DFT results

RuPo₂ (space group F4̄3m) was studied in r2SCAN+rVV10, where its magnetic moment equals 0.00 μB per atom.
TaCsB₂O₆ (space group P1̄) was studied in r2SCAN meta-GGA, where its magnetic moment equals 0.00 μB per atom.
ThSeS (space group Pnma) was studied in HSE06 hybrid DFT, where its magnetic moment equals 0.00 μB per atom.
NiLi₃NCl (space group Pmmm) was studied in r2SCAN meta-GGA, where its magnetic moment equals 0.00 μB per atom.
Within DFT (PBE), CoCd₃S₄ (space group Amm2) is found to have a magnetic moment of 0.38 μB per atom.
Within r2SCAN+rVV10, PbTl₂Br₄ (space group Pbam) is found to have a magnetic moment of 0.00 μB per atom.
Within DFT (PBEsol), Ru₂YP₂ (space group I4/mmm) is found to have a magnetic moment of 0.00 μB per atom.
Pt₃IrTh₂Ge₄ (space group P4mm) was studied in r2SCAN meta-GGA, where its magnetic moment equals 0.00 μB per atom.
Within r2SCAN+U, CoLiRb₂F₆ (space group P3̄m1) is found to have a magnetic moment of 0.00 μB per atom.
Within r2SCAN+rVV10, GaInS₂ (space group P2₁/m) is found to have a magnetic moment of 0.00 μB per atom.
Ga₆Ag₉Mg₅ (space group I4̄) was studied in DFT (PBE), where its magnetic moment equals 0.00 μB per atom.
InIr₂La₂ (space group P4/mbm) was studied in r2SCAN meta-GGA, where its magnetic moment equals 0.00 μB per atom.
Within r2SCAN+rVV10, AsF₅ (space group I4) is found to have a magnetic moment of 0.00 μB per atom.
Within r2SCAN meta-GGA, Bi₂Pb₃Si₃O₁₂ (space group P6₃/m) is found to have a magnetic moment of 0.00 μB per atom.
Within r2SCAN+rVV10, LiSbP2Se6 (space group P21/c) is found to have a magnetic moment of 0.00 μB per atom.
AgFe (space group P4/mmm) was studied in PW91, where its magnetic moment equals 1.41 μB per atom.
VF2 (space group Pa-3) was studied in r2SCAN+U+rVV10 (remark: the magnetic order is undecided), where its magnetic moment equals 0.00 μB per atom.
RuThP (space group P6₃/mmc) was studied in DFT (PBEsol), where its magnetic moment equals 0.00 μB per atom.
SnRu₂Np₂ (space group P4/mbm) was studied in DFT (PBE), where its magnetic moment equals 1.14 μB per atom.
Within r2SCAN+U, PdFe₂BaO₅ (space group Pmma) is found to have a magnetic moment of 0.00 μB per atom.
L10 CoNi was studied in WC, where its magnetic moment equals 1.20 μB per atom. Measurements on CoNi (alloy, Fm-3m) find a saturation moment per atom of 1.235 μB (magnetic induction).
Within r2SCAN+rVV10, ZrSrAs (space group I4/mmm) is found to have a magnetic moment of 0.00 μB per atom.
Within PBE0@PBE, ReNa₂I₆ (space group R3̄) is found to have a magnetic moment of 0.33 μB per atom.
ScNa₃Br₆ (space group C2/m) was studied in r2SCAN+rVV10, where its magnetic moment equals 0.00 μB per atom.
orthorhombic Mo₃Lu₂O₁₂ was studied in r2SCAN meta-GGA, where its magnetic moment equals 0.00 μB per atom.
Within HSE06 hybrid DFT, double perovskite YBa₂SbO₆ is found to have a magnetic moment of 0.00 μB per atom.
Within r2SCAN meta-GGA, K₃IF₂ (space group P3̄m1) is found to have a magnetic moment of 0.00 μB per atom.
Rb₂HgSe₂O₆ (space group R3̄m) was studied in r2SCAN meta-GGA, where its magnetic moment equals 0.00 μB per atom.
NiPdF6 (space group Fm-3m) was studied in r2SCAN+U, where its magnetic moment equals 0.00 μB per atom. In the lab, NiPdF6 (LiSbF6 type, R-3) shows a saturation moment per atom of 0.177 μB (4.2 K, magnetization vs 1/H).
Within HSE06 hybrid DFT, Rb2AgLuI6 (space group Fm-3m) is found to have a magnetic moment of 0.00 μB per atom.
MoMgSi₂ (space group P4/mmm) was studied in r2SCAN+rVV10, where its magnetic moment equals 0.00 μB per atom.
Within r2SCAN meta-GGA, Fe₂SrGe₂ (space group C2/m) is found to have a magnetic moment of 0.00 μB per atom.